Within r²SCAN, Ag1 Cu4 Er1 (F4̄3m, #216) is found to have a CV at 50 K of 51.6 J/(mol K), a CV at 100 K of 106.2 J/(mol K), a CV at 200 K of 136.2 J/(mol K), a CV at 298 K of 143.4 J/(mol K), a CV at 600 K of 148.2 J/(mol K) and a CV at 1000 K of 148.8 J/(mol K).
Within r²SCAN, K5Li2EuF10 (Pnma) is found to have a CV at 50 K of 94 J/(mol K), a CV at 100 K of 229 J/(mol K), a CV at 200 K of 351 J/(mol K), a CV at 298 K of 396 J/(mol K), a CV at 600 K of 434 J/(mol K) and a CV at 1000 K of 443 J/(mol K).
413 MAX phase AlTi₄N₃ was studied in r²SCAN, where its CV at 50 K equals 7.2 J/(mol K), its CV at 100 K equals 44.8 J/(mol K), its CV at 200 K equals 112.0 J/(mol K), its CV at 298 K equals 148.8 J/(mol K), its CV at 600 K equals 184.0 J/(mol K) and its CV at 1000 K equals 193.6 J/(mol K). As measured, it has a heat capacity of 150 J/(mol K) (298 K).
Within r²SCAN, Ag1 Al1 Cd2 O4 (I4̄2m, #121) is found to have a CV at 50 K of 52.0 J/(mol K), a CV at 100 K of 85.6 J/(mol K), a CV at 200 K of 132.8 J/(mol K), a CV at 298 K of 158.4 J/(mol K), a CV at 600 K of 186.4 J/(mol K) and a CV at 1000 K of 194.4 J/(mol K).
Al1 La3 O1 (Pm3̄m, #221) was studied in r2SCAN+rVV10, where its CV at 50 K equals 47.5 J/(mol K), its CV at 100 K equals 83.0 J/(mol K), its CV at 200 K equals 108.5 J/(mol K), its CV at 298 K equals 116.5 J/(mol K), its CV at 600 K equals 122.5 J/(mol K) and its CV at 1000 K equals 124.0 J/(mol K).
Mo1 S1 Se3 W1 (P3m1, #156) was studied in r2SCAN+rVV10, where its CV at 50 K equals 27.0 J/(mol K), its CV at 100 K equals 73.2 J/(mol K), its CV at 200 K equals 120.0 J/(mol K), its CV at 298 K equals 134.4 J/(mol K), its CV at 600 K equals 145.8 J/(mol K) and its CV at 1000 K equals 148.2 J/(mol K).
Within r2SCAN+U, Ti4V2O9 (Cc) is found to have a CV at 50 K of 20 J/(mol K), a CV at 100 K of 88 J/(mol K), a CV at 200 K of 218 J/(mol K), a CV at 298 K of 284 J/(mol K), a CV at 600 K of 348 J/(mol K) and a CV at 1000 K of 364 J/(mol K).
Ti3InN (Pm-3m) was studied in r²SCAN, where its CV at 50 K equals 21.0 J/(mol K), its CV at 100 K equals 58.0 J/(mol K), its CV at 200 K equals 93.0 J/(mol K), its CV at 298 K equals 107.0 J/(mol K), its CV at 600 K equals 119.5 J/(mol K) and its CV at 1000 K equals 123.0 J/(mol K).
Within r2SCAN+U+rVV10, CdMn3Br8 (R-3m) is found to have a CV at 50 K of 138 J/(mol K), a CV at 100 K of 234 J/(mol K), a CV at 200 K of 280 J/(mol K), a CV at 298 K of 290 J/(mol K), a CV at 600 K of 298 J/(mol K) and a CV at 1000 K of 299 J/(mol K).
Ga2 Ni1 Sc1 (Cmcm, #63) was studied in r²SCAN, where its CV at 50 K equals 22.0 J/(mol K), its CV at 100 K equals 59.6 J/(mol K), its CV at 200 K equals 86.4 J/(mol K), its CV at 298 K equals 93.2 J/(mol K), its CV at 600 K equals 98.0 J/(mol K) and its CV at 1000 K equals 99.2 J/(mol K).
LaMo₆S₈ (lanthanum molybdenum sulfide) (R3̄, #148) was studied in r²SCAN, where its CV at 50 K equals 58 J/(mol K), its CV at 100 K equals 164 J/(mol K), its CV at 200 K equals 288 J/(mol K), its CV at 298 K equals 330 J/(mol K), its CV at 600 K equals 363 J/(mol K) and its CV at 1000 K equals 370 J/(mol K).
Ni(SCN)2 (C2/m) was studied in r2SCAN+rVV10, where its CV at 50 K equals 22.4 J/(mol K), its CV at 100 K equals 62.3 J/(mol K), its CV at 200 K equals 107.1 J/(mol K), its CV at 298 K equals 128.1 J/(mol K), its CV at 600 K equals 150.5 J/(mol K) and its CV at 1000 K equals 161.7 J/(mol K).